Computed values

Calculations on CsAgBr2 (R-3m) with PBEsol yield a mean atomic volume of 31.8 Å³/atom. When CsAgBr2 (Cmcm) is measured, the volume is 33.86 Å³/atom (diffraction).